First-principles data

trigonal BaMg$_{2}$Bi$_{2}$(0001)/cubic AlP(111)A interface / r²SCAN+rVV10 / work of separation 1.05 J/m² / shortest distance across 2.46 Å / interface dipole -0.14 eV
pyrite-type zinc diselenide / r²SCAN+SOC (remark: The undoped crystal's own electrons and holes change the coefficient by 10 μV/K or more up to 10¹⁸ per cm³ at 900 K, and the second set's often at heavier doping and lower temperature too. Those values hang on the gap, and on giving electrons and holes the same relaxation time. r2SCAN usually makes a gap too narrow. HSE06 gives these bands a gap of 1.64 eV) / undoped conductivity over relaxation time (600 K) 0.00032 ×10¹⁸ per Ω m s / undoped conductivity over relaxation time (900 K) 0.022 ×10¹⁸ per Ω m s
orthorhombic tin monoxide in Pmn2$_{1}$, native tin interstitial (Sn$_{i}$) / HSE06 hybrid DFT (remark: further charges may be stable) / transition level above valence band (+2/+1) 1.13 eV / transition level below conduction band (+2/+1) 0.95 eV / transition level above valence band (+1/0) 1.41 eV / transition level below conduction band (+1/0) 0.67 eV
cubic TiAgCuAl in F$\bar{4}$3m / GGA-PBEsol / bulk modulus 137 GPa
orthorhombic InAsSe$_{3}$ in Pnma / r²SCAN+rVV10 / density 5.28 g/cm³ / energy above competing phases 55 meV/atom / cohesive energy 3.11 eV/atom
monoclinic indium antimonide in C2/m / r2SCAN meta-GGA / formation energy 0.14 eV per atom [observed: InSb (F-43m): formation enthalpy -30.5 kJ/mol, or -0.158 eV/atom]
tetragonal calcium tungstate in I4$_{1}$/a, on the r2SCAN structure / HISS / computed least direct gap 6.48 eV
orthorhombic Cs$_{2}$CaBrClI$_{2}$ in Immm / DFT-LDA / mean electronic relative permittivity 3.088 / long-wavelength refractive index (mean over directions) 1.757